First-principles data

r²SCAN gives B2 ScZn a volume of 18.5 A^3/atom. Experimentally, it has a volume of 18.80 Å³/atom (diffraction).

r²SCAN predicts that LaZn3As3 (Pnma) (at 300 K) has a median mean free path of heat-carrying phonons of 30 nm, a median group velocity v_g of the heat carriers of 2.1 km/s and a median τ of heat-carrying phonons of 12 ps.

r2SCAN+U gives Mo2 Na1 O8 Ru1 (No. 12) a mean atoms-in-molecules (AIM) charge on Na of 0.90 e, a mean atoms-in-molecules (AIM) charge on Ru of 1.77 e, a mean atoms-in-molecules (AIM) charge on Mo of 2.72 e and a mean atoms-in-molecules (AIM) charge on O of -1.01 e.

r2SCAN+rVV10 with HSE06 band edges predicts that Fe on Ga's site in Ag2Ga2TeSe3 (C2) has a zero-phonon line energy E_ZPL for capture of a hole by the defect with charge -1 of 0.95 eV, a Franck–Condon relaxation energy on hole trapping by the -1 charge state of 0.09 eV, a peak photon energy emitted if hole capture by the -1 charge state is radiative of 0.86 eV and a spectral width of the emission at room temperature (h⁺ capture, initial q = -1) of 0.16 eV.